Computed values

PBEsol+DMFT run on Ti2W10Al3Cu [Fmm2, #42], under biaxial strain of +3% in the (001) plane finished: Sommerfeld parameter γ = 29.66 mJ/(mol K²)
PBEsol+DMFT run on Fe4IrAl5 [P4/mmm, #123] finished: Sommerfeld parameter γ = 45.81 mJ/(mol K²)
PBEsol+DMFT run on Ti2FeAl3 [P63/mmc, #194] finished: Sommerfeld parameter γ = 22.566 mJ/(mol K²)
PBEsol+DMFT run on Au4Ni3 [I4/mmm, #139] finished: Sommerfeld parameter γ = 35.952 mJ/(mol K²)
PBEsol+DMFT run on L12 Ni3Sn finished: Sommerfeld parameter γ = 9.420 mJ/(mol K²) [measured: Ni3Sn (P63/mmc): Sommerfeld coefficient 9 mJ/(mol K²) (from the heat capacity, on a polycrystal)]
PBEsol+DMFT run on NiCo2 [Fd-3m, #227] finished: Sommerfeld parameter γ = 92.58 mJ/(mol K²)
PBEsol+DMFT run on Mn2Ni3 [R-3m], -2.4% biaxial strain in the (10-10) plane finished: Sommerfeld parameter γ = 37.515 mJ/(mol K²)
PBEsol+DMFT run on ScHfIrCo [F-43m, #216], (110) surface, film thickness 6.7 Å finished: Sommerfeld parameter γ = 9.252 mJ/(mol K²)
PBEsol+DMFT run on Ir2Co5 [R-3m, #166], (11-20) surface, film thickness 3.9 Å finished: Sommerfeld parameter γ = 148.89 mJ/(mol K²)
PBEsol+DMFT run on CoNi [P-6m2, #187] finished: Sommerfeld parameter γ = 37.70 mJ/(mol K²)
PBEsol+DMFT run on Ti3Mn5Co3Zn [P3m1, #156] finished: Sommerfeld parameter γ = 64.24 mJ/(mol K²)
PBEsol+DMFT run on Fe2IrAl3 [P4/mmm, #123] finished: Sommerfeld parameter γ = 28.494 mJ/(mol K²)
PBEsol+DMFT run on Pd4Cd3 [R-3, #148] finished: Sommerfeld parameter γ = 6.769 mJ/(mol K²)
PBEsol+DMFT run on IrCo4Ni2 [R3m, #160] finished: Sommerfeld parameter γ = 101.29 mJ/(mol K²)
PBEsol+DMFT run on PdNiGe [P4/nmm, #129] finished: Sommerfeld parameter γ = 1.212 mJ/(mol K²)
PBEsol+DMFT run on Co4Ni [I4/m, #87], (110) surface, film thickness 7.7 Å finished: Sommerfeld parameter γ = 124.45 mJ/(mol K²)